Calculated properties

| compound | symmetry | lab value | method | remark | calculated band gap [eV] |
|---|---|---|---|---|---|
| cubic CuK3O | Pm-3m | - | r²SCAN+rVV10 | - | 0.69 |
| orthorhombic YBS3 | Pna2_1 | - | DD-r²SCANH with spin-orbit coupling | - | 3.67 |
| NaNCO | R3m | - | LDA | - | 4.31 |
| cubic AlWTi2 | Fm-3m | - | r2SCAN | - | 0.00 |
| orthorhombic Hg6Sm7Si2 | Cmmm | - | r2SCAN | 4f levels left out | 0.00 |
| monoclinic AcLaC4 | C2/m | - | r2SCAN | - | 0.00 |
| tetragonal Ge2HfSnO6 | P4/mmm | - | r2SCAN | - | 1.66 |
| orthorhombic GeSe | - | band gap = 1.0 eV (single crystal, optical absorption) | r²SCAN+rVV10 | - | 1.03 |